DFT results

| crystal | symmetry | system | method | remark | result | lab value |
|---|---|---|---|---|---|---|
| LaHg2F7 | Immm | - | DFT (r2SCAN) | - | ρ 8.12 g cm⁻³; formation energy with respect to competing phases 108 meV atom⁻¹; atomization energy per atom 3.76 eV per atom | - |
| LiLa2SbO6 | P21/c | - | DFT (r2SCAN) | - | high-frequency dielectric constant ε_∞ (r2SCAN) 4.14 | - |
| CdInAlTe4 | I-4 | - | hybrid DFT (HSE06) | - | formation energy -0.6 eV per atom | - |
| CaI2·2H2O | C2/m | - | rev-vdW-DF2 | - | ρ 3.05 g cm⁻³; formation energy with respect to competing phases -2 meV atom⁻¹ | - |
| SrZnSbH | Cm | - | hybrid DFT (HSE06) | - | magnetic moment per atom 0.0 μ_B/atom | - |
| ordered BSe0.5S0.5 | P63mc | - | r2SCAN+rVV10 | - | formation energy -0.3 eV per atom | - |
| zinc-blende GaAs | F-43m | at 1 GPa | PBE+D3 | - | average volume per atom 23 Å³/atom | GaAs (F-43m) at ambient pressure: volume = 22.59 Å³/atom (diffraction) |
| B2 ScCu | Pm-3m | - | DFT (r2SCAN) | doubtful | Fermi velocity averaged over the Fermi surface 5.403 10⁵ m/s | - |
| Na2AgHg | F-43m | - | DFT (r2SCAN) | - | ρ 6.68 g cm⁻³; formation energy with respect to competing phases 57 meV atom⁻¹; atomization energy per atom 1.49 eV per atom; density of states at the Fermi level 0.37 per eV per atom | - |
| ordered Si0.25Ge0.75 | P3m1 | - | DFT (LDA) | - | calculated minimum vertical band gap 0.246 eV | - |
| CsWOF5 | Imm2 | - | r2SCAN+rVV10 | - | formation energy -2.9 eV per atom | - |
| Ag2PdBr6 | C2/m | - | r2SCAN+rVV10 | - | ρ 5.68 g cm⁻³; formation energy with respect to competing phases -7 meV atom⁻¹; atomization energy per atom 2.56 eV per atom | - |
| PbTaS3 | Pma2 | - | r2SCAN+rVV10 | the magnetic order is undecided | magnetic moment per atom 0.0 μ_B/atom | - |
| NbCrN | P4/nmm | Bi substituting for Nb, 25% Bi | rSCAN | - | DOS within ~0.4 eV of E_F 0.474 states/eV per atom | - |
| monoclinic GaTe | C2/m | - | r2SCAN+rVV10 | - | average volume per atom 30 Å³/atom | volume = 29.94 Å³/atom (diffraction) |
| Mg2I2O9 | Cm | - | DFT (r2SCAN) | - | magnetic moment per atom 0.0 μ_B/atom | - |
| La2GeBr2 | R-3m | - | HSE06+D3 | - | calculated minimum direct band gap 0.82 eV; ρ 5.31 g cm⁻³ | - |
| NaCl-type tin monoarsenide | - | -1% [001] uniaxial strain | DFT-PBEsol | - | basal-plane ρλ 9.425 10⁻¹⁶ Ω m²; c-axis resistivity–mean free path product 8.890 10⁻¹⁶ Ω m²; strain energy 1.272 meV atom⁻¹; uniaxial stress (tension positive) -1.770 GPa | - |
| Ga2Te2ClI | P2/m | free-standing 2D crystal, number of layers: 1 | PBE+D3(BJ) | - | cleavage energy 0.2 J m⁻² | - |
| cadmium(II) telluride | Cmc21 | - | DFT-PBEsol | - | average volume per atom 34 Å³/atom | CdTe (F-43m): volume = 34.01 Å³/atom (diffraction) |
| Mg2SSe | P3m1 | at 2 GPa | GW (G₀W₀@LDA) | - | calculated minimum vertical band gap 4.087 eV | - |
| PdMgF6 | R-3 | - | DFT-PBEsol | - | ρ 4.206 g cm⁻³; mean distance to the closest neighbouring atom 1.923 Å; a 4.978 Å; c 13.50 Å; ⟨d⟩ from the Mg site to its 6 NNs 1.992 Å | density = 4.21 g/cm³ (LiSbF6 type, X-ray), a = 4.98 Å (powder) |
| KBa2IO6 | Fm-3m | - | AFQMC on the volume (with the RPA's size correction and r2SCAN's curve) | - | V_0 (AFQMC) 15.81 Å³/atom; auxiliary-field QMC bulk modulus B 89 GPa | - |
| Cd2BeSe3 | I-4m2 | - | DFT (LDA) | - | average volume per atom 23 Å³/atom | - |